At the DFT (PBE) level, a substitutional sodium impurity at the hafnium site (next to 6 Hf, 2 Nb and 4 Sc) in orthorhombic ScHf$_{2}$Nb (No. 25) (25% Na doping) shows a density of states within about 0.4 eV of the Fermi level of 1.045 states/eV per atom.
According to DFT (PBEsol), K (Im-3m) has a density of states within about 0.4 eV of the Fermi level of 0.765 states/eV per atom, a shear modulus (Hill average) of 1.31 GPa, a Young's modulus (Hill average) of 3.52 GPa, an elastic constant C11 of 4.22 GPa, an elastic constant C12 of 3.51 GPa and an elastic constant C44 of 2.88 GPa. In the lab, K (Im-3m) shows a shear modulus of 1.3 GPa (bcc), a Young's modulus of 3.4 GPa, a C11 of 3.7 GPa (300 K), a C12 of 3.15 GPa (bcc, single crystal, 295 K) and a C44 of 1.88 GPa (single crystal).
According to r2SCAN meta-GGA, rock-salt TiC (Fm-3m) has a density of states within about 0.4 eV of the Fermi level of 0.136 states/eV per atom.
According to r2SCAN meta-GGA, a substitutional fluorine impurity at the oxygen site (next to 3 V) in monoclinic Al$_{3}$V$_{3}$C$_{4}$O$_{4}$ (No. 6) (25% F doping) has a density of states within about 0.4 eV of the Fermi level of 0.168 states/eV per atom, a spin polarisation near the Fermi level of 53.26 %, a net spin moment of the cell of 3.238 μB and a largest spin moment on one atom of 1.400 μB.
At the DFT (PBE) level, delta-hafnium nitride shows a density of states within about 0.4 eV of the Fermi level of 0.297 states/eV per atom.
According to DFT (PBEsol), cubic AgTe$_{3}$ (No. 229) (remark: doubtful) has a density of states within about 0.4 eV of the Fermi level of 0.427 states/eV per atom.
At the DFT (PBE) level, a neutral cobalt monovacancy in B2 cobalt aluminide (32-atom supercell) shows a density of states within about 0.4 eV of the Fermi level of 0.444 states/eV per atom.
At the DFT-LDA level, CaTl (R-3m) shows a density of states within about 0.4 eV of the Fermi level of 0.474 states/eV per atom.